DFT results

[PBEsol+DMFT] monoclinic PdBr3 in #12: Sommerfeld coefficient γ = 8.076 mJ/(mol K²)
[r²SCAN] orthorhombic Zn3Ti2O7 in #36: isochoric molar heat capacity at 50 K = 37 J/(mol K), isochoric molar heat capacity at 100 K = 97 J/(mol K), isochoric molar heat capacity at 200 K = 187 J/(mol K), isochoric molar heat capacity at 298 K = 234 J/(mol K), isochoric molar heat capacity at 600 K = 280 J/(mol K), isochoric molar heat capacity at 1000 K = 292 J/(mol K)
[PBEsol+DMFT] orthorhombic Mn3B4 in #71: Sommerfeld coefficient γ = 101.50 mJ/(mol K²)
[r²SCAN] Y8C4Bi in C2/m: E_above_hull = 67 meV atom⁻¹, atomization energy per atom = 5.52 eV/atom, D(EF) = 0.42 per eV per atom, Sommerfeld constant without mass enhancement = 12.9 mJ/(mol K²), theoretical density = 5.51 g cm⁻³, E_form (SOC) = -0.461 eV/atom
[r²SCAN] monoclinic LiNdP4O12 in #15: isochoric molar heat capacity at 50 K = 43 J/(mol K), isochoric molar heat capacity at 100 K = 110 J/(mol K), isochoric molar heat capacity at 200 K = 214 J/(mol K), isochoric molar heat capacity at 298 K = 281 J/(mol K), isochoric molar heat capacity at 600 K = 380 J/(mol K), isochoric molar heat capacity at 1000 K = 419 J/(mol K)
[r²SCAN] monoclinic NiRhAs6 in #12: E_above_hull = 31 meV atom⁻¹, atomization energy per atom = 3.74 eV/atom, D(EF) = 0.39 per eV per atom, Sommerfeld constant without mass enhancement = 7.28 mJ/(mol K²), theoretical density = 6.79 g cm⁻³
[r²SCAN, quasi-harmonic to first order, at constant pressure, with the electrons' part, if any] orthorhombic Co3Al2B2 in #65: r2SCAN isobaric heat capacity at 300 K = 141.4 J/(mol K)
[PET-MAD, harmonic, on a structure that the potential relaxed and DFT didn't] Ca4HfAs4 in P-43n: upper-to-lower edge frequency ratio of the lowest phonon band gap (machine-learning potential, 1 if no gap) = 1.13, vibrational zero-point energy calculated with a machine learning force field = 27.0 meV atom⁻¹, MLIP vibrational entropy S_vib at 298 K = 334.8 J/(mol K)
[r²SCAN] LaMgPdAg in R3m: E_above_hull = 31 meV atom⁻¹, atomization energy per atom = 3.67 eV/atom, D(EF) = 0.54 per eV per atom, Sommerfeld constant without mass enhancement = 5.04 mJ/(mol K²), theoretical density = 6.82 g cm⁻³
[r²SCAN] orthorhombic CsPuSF2 in #63: E_above_hull = 38 meV atom⁻¹, atomization energy per atom = 4.74 eV/atom, D(EF) = 0.02 per eV per atom, Sommerfeld constant without mass enhancement = 0.25 mJ/(mol K²), theoretical density = 6.02 g cm⁻³, E_form (SOC) = -2.993 eV/atom
[PBEsol+DMFT] tetragonal ScTi2InN in #123: Sommerfeld coefficient γ = 15.325 mJ/(mol K²)
[r²SCAN] hexagonal RuB in #187: lowest ω_opt(Γ) (< 0 if imaginary) = 534.3 1/cm, average linear thermal expansion coefficient at 300 K = 5.117 ppm/K, basal-plane linear expansion coefficient α⊥ at 300 K = 5.269 ppm/K, αc at 300 K = 4.813 ppm/K, Grüneisen γ(300 K) = 1.613, constant-pressure heat capacity (Cp) at 300 K = 37.52 J/(mol K)
[r²SCAN] hexagonal SrC8 in #191: E_above_hull = 7 meV atom⁻¹, atomization energy per atom = 7.02 eV/atom, D(EF) = 0.22 per eV per atom, Sommerfeld constant without mass enhancement = 4.59 mJ/(mol K²), theoretical density = 2.93 g cm⁻³
[r²SCAN] orthorhombic La5Y3 in #47: E_above_hull = 34 meV atom⁻¹, atomization energy per atom = 3.97 eV/atom, D(EF) = 1.28 per eV per atom, Sommerfeld constant without mass enhancement = 24.08 mJ/(mol K²), theoretical density = 5.49 g cm⁻³
[PBEsol+DMFT] rhombohedral Ti6Co7(10-11) slab in #166, 4.0 Å thick film: Sommerfeld coefficient γ = 112.10 mJ/(mol K²)
[r²SCAN] monoclinic La8CoRhIr2 in #10: E_above_hull = 46 meV atom⁻¹, atomization energy per atom = 5.13 eV/atom, D(EF) = 0.72 per eV per atom, Sommerfeld constant without mass enhancement = 20.4 mJ/(mol K²), theoretical density = 6.98 g cm⁻³, E_form (SOC) = -0.464 eV/atom
[r²SCAN] δ′-Ti2N: E_above_hull = 16 meV atom⁻¹, atomization energy per atom = 6.16 eV/atom, D(EF) = 0.41 per eV per atom, Sommerfeld constant without mass enhancement = 2.88 mJ/(mol K²), theoretical density = 4.83 g cm⁻³; vs experiment: Ti2N (P42/mnm): density = 4.91 g/cm³ (X-ray density)
[PBEsol+DMFT] cubic Mn3Ge in #223: Sommerfeld coefficient γ = 47.36 mJ/(mol K²); vs experiment: Mn3Ge (phase not stated): Sommerfeld coefficient = 22.48 mJ/(mol K²) (single crystal, fit over 2-15 K, low-temperature specific heat)
[PBEsol+DMFT] orthorhombic VRhAs(100) slab in #62, 12.1 Å thick film: Sommerfeld coefficient γ = 9.309 mJ/(mol K²)
[PET-OMAD-S (machine-learned potential)] wurtzite GaAs: entropy at 298.15 K = 68.00 J/(mol K); vs experiment: GaAs (F-43m): standard entropy = 64.1 J/(mol K) (298.15 K, adiabatic calorimetry)
[PBEsol+DMFT] PdNiIn2 in Fm-3m, (110) surface, 4.5 Å film: Sommerfeld coefficient γ = 8.732 mJ/(mol K²)
[r²SCAN] monoclinic ordered PtGe0.5Si0.5 in #11: E_above_hull = 9 meV atom⁻¹, atomization energy per atom = 5.56 eV/atom, D(EF) = 0.23 per eV per atom, Sommerfeld constant without mass enhancement = 1.08 mJ/(mol K²), theoretical density = 12.92 g cm⁻³, E_form (SOC) = -0.555 eV/atom
[r²SCAN] PdGeS in Pca21: isochoric molar heat capacity at 50 K = 12.9 J/(mol K), isochoric molar heat capacity at 100 K = 37.8 J/(mol K), isochoric molar heat capacity at 200 K = 60.9 J/(mol K), isochoric molar heat capacity at 298 K = 67.8 J/(mol K), isochoric molar heat capacity at 600 K = 72.9 J/(mol K), isochoric molar heat capacity at 1000 K = 74.1 J/(mol K)
[r²SCAN] tetragonal LaMg2PtSi in #107: E_above_hull = 21 meV atom⁻¹, atomization energy per atom = 4.34 eV/atom, D(EF) = 0.36 per eV per atom, Sommerfeld constant without mass enhancement = 4.25 mJ/(mol K²), theoretical density = 6.33 g cm⁻³, E_form (SOC) = -0.787 eV/atom